[PBEsol with spin–orbit coupling] cubic Mo3Sb7 (Im-3m): phonon energy below which half of the resistivity at 77 K lies = 13 meV
[r²SCAN+U+rVV10] MnZrF6 (C2/m): Curie Weiss temperature = -1.2 K
[r²SCAN+rVV10] Pd2Si(0001) covered by hexagonal C(0001): work of separation = 0.53 J/m², shortest distance across = 2.97 Å, contact potential = -0.28 eV
[r2SCAN] rhombohedral IrO3 (R-3c), Mössbauer signal from 193Ir nuclei: isomer shift against Ir metal (Ir) = 0.58 mm/s
[r2SCAN] orthorhombic Cu4Si4Zr3 (Immm): states at the Fermi level per eV per atom of its element (Zr 4d) = 0.70, states at the Fermi level per eV per atom of its element (Cu 3d) = 0.092, states at the Fermi level per eV per atom of its element (Si 3p) = 0.13
[r²SCAN+U] triclinic Cu2Mn3O24P6Sn (P1): elastic constant (C11) = 171 GPa, elastic constant (C12) = 112 GPa, elastic constant (C13) = 80.5 GPa, elastic constant (C22) = 210 GPa, elastic constant (C23) = 101 GPa, elastic constant (C33) = 176 GPa
[r2SCAN] hexagonal MnO3Tm (P63cm): mean spins with what they induce (Mn) = 3.86 μB
[r2SCAN] YAuSe2 (P-421m): electron density of states mass = 0.23 m_e, effective density of conduction states at 300 K = 2.7e+18 per cm³, distance to the next conduction band = 1.29 eV, hole mass = 0.67 m_e, hole density of states mass = 1.1 m_e, effective density of valence states at 300 K = 2.9e+19 per cm³
[r²SCAN with HSE06 band edges] trigonal ordered MgSe0.5S0.5 (P3m1), hydrogen interstitial defect, in the growth that favours it most: formation energy with Fermi level in mid gap = 1.71 eV
[r²SCAN with spin–orbit coupling] Ba2Ag2SbP (P-6m2) (remark: The undoped crystal's own electrons and holes change the coefficient by 10 μV/K or more up to 10¹⁸ per cm³ at 300 K, up to 10¹⁹ at 600 K and up to 10²⁰ at 900 K, and the second set's often at heavier doping and lower temperature too. Those values hang on the gap, and on giving electrons and holes the same relaxation time. r2SCAN usually makes a gap too narrow. HSE06 gives these bands a gap of 0.38 eV): undoped Seebeck coefficient with scattering by density of states (300 K) = 210 μV/K, undoped Seebeck coefficient with scattering by density of states (600 K) = 119 μV/K, undoped Seebeck coefficient with scattering by density of states (900 K) = 93 μV/K
[r2SCAN] cubic AgSr (Pm-3m): phonon-limited resistivity at 300 K = 13.9 μΩ cm
[PBEsol] cubic PtSn (Pm-3m): formation energy = -0.24 eV/atom; vs expt.: PtSn (P63/mmc): formation enthalpy = -117 kJ/mol (at 298 K, by direct calorimetry)
[HSE06 with spin–orbit coupling] orthorhombic As4BaSr2 (Fdd2), hole carriers: highest power factor over relaxation time (300 K) = 12 ×10¹⁰ W/(m K² s), highest power factor over relaxation time (600 K) = 21 ×10¹⁰ W/(m K² s), highest power factor over relaxation time (900 K) = 25 ×10¹⁰ W/(m K² s)
[r²SCAN+rVV10] orthorhombic CrPrSe3 (Pnma) (remark: 4f moments left out): net magnetic moment = 0.00 μB/atom
[HSE06] monoclinic Al2CrLi2O8Sb (Cm): sizes of the largest moments within atomic spheres (Cr) = 2.40 μB
[r2SCAN] ScNbSi2O8 (I-4m2): mean on site force constant (Sc) = 261 N/m, mean on site force constant (Nb) = 458 N/m, mean on site force constant (Si) = 729 N/m, mean on site force constant (O) = 320 N/m
[PBEsol] rhombohedral Mg3Pt2Sn2 (R-3m): volume = 19.1 Å³/atom
[r2SCAN] rhombohedral ordered Ga0.2Al0.8P0.2As0.8 (R3m), +1.12% shear strain between [1-100] and [11-20]: mean distance to the nearest neighbour = 2.425 Å, shortest distance from Al to its first shell of neighbours = 2.375 Å, longest distance from Al to its first shell of neighbours = 2.458 Å
[r2SCAN] rock salt CTi (Fm-3m), vacancy-mediated copper diffusion on the titanium sublattice (remark: The search reached its limit of time before it had tried every likely hop, so a lower path is likelier than usual; The C atoms round a vacancy of Ti can bond to each other in many ways, of which a search meets only some): migration barrier (in all three dimensions) = 4.78 eV, top of the highest hop in which the guest moves = 2.27 eV
[r²SCAN+rVV10] monoclinic Br3K4N2 (C2/c): volume = 30.5 Å³/atom
[r²SCAN+rVV10 and r²SCAN] monoclinic AsGa3Se2Te (Cm): elastic constant (C44) = 36.1 GPa, elastic constant (C55) = 23.6 GPa, elastic constant (C66) = 16.7 GPa, elastic constant (C15) = -9.7 GPa, elastic constant (C25) = 3.0 GPa, elastic constant (C35) = -13.7 GPa
[r2SCAN] rhombohedral Al4Zn (R-3m): reflectance (450 nm) = 89 %, reflectance (550 nm) = 89 %, reflectance (633 nm) = 86 %, reflectance (650 nm) = 85 %
[PBEsol] tetragonal BCo2 (I4/mcm): mean spin polarisation of a current that phonons alone scatter = 78 %, largest spin polarisation along any direction of a current that phonons alone scatter = 84 %, size of the mean spin polarisation of a current that phonons alone scatter = 78 %, phonon-limited resistivity at 300 K along the best direction = 11.40 μΩ cm
[r²SCAN with spin–orbit coupling] tetragonal Ga3Ir (P42/mnm), electrons as charge carriers (remark: The undoped crystal's own electrons and holes change the coefficient by 10 μV/K or more up to 10¹⁹ per cm³ at 300 K, up to 10²⁰ at 600 K and up to 10²⁰ at 900 K, and the second set's often at heavier doping and lower temperature too. Those values, of which some even have their sign reversed, hang on the gap, and on giving electrons and holes the same relaxation time. HSE06 gives these bands no gap): Seebeck coefficient at 300 K (doping 1e+18 per cm³) = 20 μV/K, Seebeck coefficient at 300 K (doping 1e+19 per cm³) = -31 μV/K, Seebeck coefficient at 300 K (doping 1e+20 per cm³) = -65 μV/K, Seebeck coefficient at 300 K (doping 1e+21 per cm³) = -48 μV/K
[r2SCAN] Zr4RhGa (I422): field gradient Vzz (Zr) = -6.94 ×10²¹ V/m², field gradient's asymmetry (Zr) = 0.85, quadrupole coupling size (Zr) = 29.5 MHz, highest NQR line (Zr) = 8.00 MHz, field gradient Vzz (Rh) = -4.16 ×10²¹ V/m², field gradient's asymmetry (Rh) = 0.00
[LDA] cubic MnPd (Pm-3m) (remark: in its own antiferromagnetic order): net magnetic moment = 0.00 μB/atom
[PBEsol] hexagonal NiP2V (P63/mmc): phonon-limited resistivity at 300 K = 24.3 μΩ cm
[r2SCAN] orthorhombic GeMoZr (Cmce): density = 8.12 g/cm³, energy above competing phases = 35 meV/atom, cohesive energy = 5.68 eV/atom, states at Fermi level = 0.57 per eV per atom
[r2SCAN] cubic Mo3NZn3 (Fd-3m): bulk modulus = 233 GPa
[r²SCAN shifted to the HSE06 gap] Sillén-type BaBiBrO2: onset of direct absorption at 1 per μm = 4.68 eV, computed onset above band gap = 0.45 eV, onset of direct absorption at 10 per μm = 4.96 eV, direct absorption at 589 nm = 0.00 per μm, efficiency of an ideal solar cell 0.5 μm thick by direct absorption = 0.0 %
[PBEsol+DMFT] Fe3GeTe2 (P63/mmc): largest lasting moment of a d shell in the paramagnet = 2.007 μB, largest instantaneous moment of a d shell = 2.448 μB
[r²SCAN+rVV10 shifted to the HSE06 gap] Ag5BiTe4 (Pmmn): computed onset above band gap = 0.28 eV, onset of direct absorption at 10 per μm = 1.56 eV, direct absorption at 589 nm = 44 per μm, efficiency of an ideal solar cell 0.5 μm thick by direct absorption = 7.7 %